trigonal As4Cu2La3Zn2 in No. 164 | r²SCAN | lanthanum 5d occupation number per atom 2.3 | occupied La 5d band centre relative to EF -2.56 eV | lanthanum 4f occupation number per atom 0.2 | occupied La 4f band centre relative to EF -2.37 eV | copper 3d occupation number per atom 9.7 | occupied Cu 3d band centre relative to EF -3.60 eV
face-centered cubic silver(110) on a monoclinic bismuth scandate (010) substrate | r2SCAN+rVV10 (remark: this method failed a lab check: work of separation) | ideal work of separation 0.964 J/m2
orthorhombic OsTm3 in No. 62, (010) surface plane, terminated by Tm over TmOs | r²SCAN | work function φ 2.7 eV
tetragonal Al2As4BeSi in No. 121 | r²SCAN | E_f -0.4 eV/atom
SrO in P63/mmc | GGA-PBEsol | C44 38.12 GPa | Poisson's ratio (Voigt–Reuss–Hill average) 0.273 | speed of sound (longitudinal, polycrystalline) 5.447 km/s | speed of sound (shear waves, polycrystal) 3.045 km/s | Debye temperature ΘD from the average sound velocity 396.2 K [observed: SrO (Fm-3m): Poisson's ratio = 0.21, transverse speed of sound = 3.43 km/s (300 K, Hill average of single-crystal elastic constants); SrO (phase not stated): longitudinal speed of sound = 5.846 km/s (160 K, Hill average of single-crystal elastic constants); SrO (rock salt, Fm-3m): Debye temperature = 438.5 K (296 K, from elastic constants, Hill average of single-crystal elastic constants, ultrasonic pulse)]
orthorhombic BaBr2I2Sr in No. 74 | TASK | calculated E_gap 5.5 eV
orthorhombic InW3 in No. 63 | r²SCAN | volumetric mass density 14.92 g/cc | decomposition energy (negative if stable) 44 meV atom⁻¹ | atomization energy per atom 6.53 eV/atom | density of states at the Fermi energy 0.42 per eV per atom
orthorhombic S5Th2 in No. 60 | r²SCAN | shear modulus 48.7 GPa | elastic modulus 126 GPa | Poisson's ratio (μ) 0.29 | volumetric mass density 6.90 g/cc | bulk modulus (K) 101 GPa | universal anisotropy index A^U 0.22 [observed: density = 6.92 g/cm³ (pycnometry)]
monoclinic AlNaO8Se2 in No. 12 | r²SCAN | electron m* (∥ b) 0.43 mₑ | me* at 17° from the (100) plane normal 0.68 mₑ | electron effective mass at 17° from the c axis 0.76 mₑ
tetragonal Al2Au2Th in No. 129 | PBEsol with spin–orbit coupling | electron-phonon interaction constant λel-ph 0.37 | relative contribution of the three lowest phonon branches to λ 24 % | critical temperature for superconductivity 0.12 K | anisotropic superconducting transition temperature 0.14 K | superconducting transition temperature from the McMillan formula 0.13 K | Tc (Allen-Dynes) 0.13 K
TbMn2Si2 in I4/mmm | r²SCAN | real permittivity ε′ at 633 nm 2.5 | absorptive part ε2 of the complex permittivity for 633 nm light 18
rhombohedral Hg2Mg3S4Se in No. 160 | GGA-PBEsol | lowest zone-center optical phonon frequency (negative if imaginary) 21.52 cm⁻¹
monoclinic O3Ra4S in No. 12 | PET-MAD-S 1.6+D3(BJ) (machine-learned potential) | shear modulus (VRH average) 17.65 GPa | Young's modulus (Voigt–Reuss–Hill average) 46.98 GPa | maximum zone-centre phonon frequency ω_max of the modelled cell 395.8 cm⁻¹ | ΔE_mix vs. P63/mmc RaO and P63/mmc RaS 58.09 meV atom⁻¹ | Poisson's ratio (Voigt–Reuss–Hill average) 0.331 | speed of sound (longitudinal, polycrystalline) 3.058 km/s
stannite-type copper manganese tin sulfide, under uniaxial strain of +1% in the [001] direction | SCAN | total magnetic moment per atom 0.6 μB/atom [observed: unstrained Cu2MnSnS4 (I-42m): saturation moment per atom = 0.5875 μB (in a saturating field, 1.4 K, vibrating-sample magnetometry)]
monoclinic CaFO in No. 12 | r²SCAN | lowest zone-center optical phonon frequency (negative if imaginary) 146.8 cm⁻¹ | average lattice thermal conductivity at room temperature 10.56 W/(m·K) | lattice thermal conductivity (κxx + κyy + κzz)/3 at room temperature with one isotope per element 10.64 W/(m·K)
cubic Mn4Ta3Zr in No. 229, (100) surface plane, spin-unpolarized | r²SCAN | γ_surf 3.5 J/m2
rhombohedral Co3Ga4 in No. 166 | r²SCAN | bulk modulus B 143 GPa
monoclinic La4O30Si4Ti9 in No. 12 | r2SCAN+U | E_f -3.4 eV/atom
La7Pt5 in C2/m | r²SCAN | second-order elastic constant C11 88.5 GPa | second-order elastic constant C12 51.5 GPa | second-order elastic constant C13 42.9 GPa | second-order elastic constant C22 92.3 GPa | second-order elastic constant C23 38.9 GPa | second-order elastic constant C33 78.8 GPa
monoclinic Au6Cu5Sb in No. 10 | r²SCAN | unscreened Drude plasma energy 5.71 eV | smallest principal Drude plasma energy ħω_p 5.48 eV | −Re(ε)/Im(ε) at a wavelength of 633 nm 0.99 | total solar absorptance of an opaque surface 26 % | light transmittance τv of a 10 nm layer 32 % | spectral width of the hyperbolic regime 0.00 eV
monoclinic BaF7VZn in No. 14 | r2SCAN+rVV10 (remark: the magnetic order is undecided) | max. atomic moment 1.48 μ_B | spontaneous magnetization 0.18 T | energy of the lowest non-ferromagnetic order relative to the ferromagnetic state 0.0 meV per magnetic atom
cubic BaFSr2 in No. 227 | r2SCAN+rVV10 | Sr-site field-gradient asymmetry parameter 0.00
NbRhCu4 in F-43m, at 6 GPa | PET-MAD-S 1.6 (machine-learned potential) | lowest zone-center optical phonon frequency (negative if imaginary) 116.5 cm⁻¹
tetragonal Ba2S4Ta in No. 139 | r2SCAN+rVV10 | magnitude of the Ta spin magnetic moment with spin-orbit coupling 0.26 μ_B
monoclinic SbSrZn in No. 12 | r2SCAN+rVV10 and r2SCAN | strongest IR peak position 156 cm⁻¹ | intensity of the strongest IR band 180 km/mol | total intensity of the IR-active modes 541 km/mol | highest polar LO phonon frequency 180 cm⁻¹
hexagonal Al2Bi2Cl8Cu2S3 in No. 176 | r2SCAN+rVV10 | splitting of the top two valence bands 0.00 eV
CsCrP2S7 in C2 | r²SCAN | phonon contribution to the Helmholtz free energy (T = 50 K) 46 meV atom⁻¹ | phonon contribution to the Helmholtz free energy (T = 100 K) 42 meV atom⁻¹ | phonon contribution to the Helmholtz free energy (T = 200 K) 25 meV atom⁻¹ | phonon contribution to the Helmholtz free energy (T = 298 K) -1 meV atom⁻¹ | phonon contribution to the Helmholtz free energy (T = 600 K) -121 meV atom⁻¹ | phonon contribution to the Helmholtz free energy (T = 1000 K) -337 meV atom⁻¹
ilmenite-type CuO3V in No. 148, (0001) surface plane | r²SCAN | γ_surf 0.5 J/m2
RbScVBr6 in P-31c | r2SCAN+U+rVV10 | E_hull 35 meV atom⁻¹ | volumetric mass density 3.60 g/cc
orthorhombic AlGaInSb3 in No. 44 | LDA | E_f -0.1 eV/atom
orthorhombic LaO4ScSr in No. 36, mobile electrons | HSE06 with spin–orbit coupling | S (600 K, doping 1e+18 cm⁻³) -602 μV K⁻¹ | S (600 K, doping 1e+19 cm⁻³) -405 μV K⁻¹ | S (600 K, doping 1e+20 cm⁻³) -222 μV K⁻¹ | S (600 K, doping 1e+21 cm⁻³) -90 μV K⁻¹
monoclinic MgMo2O7 (magnesium dimolybdate) in No. 14, hole carriers | HSE06 with spin–orbit coupling (remark: The holes are so heavy that they may hop rather than move in bands, which the calculation assumes) | S (600 K, doping 1e+18 cm⁻³) 829 μV K⁻¹ | S (600 K, doping 1e+19 cm⁻³) 631 μV K⁻¹ | S (600 K, doping 1e+20 cm⁻³) 433 μV K⁻¹ | S (600 K, doping 1e+21 cm⁻³) 234 μV K⁻¹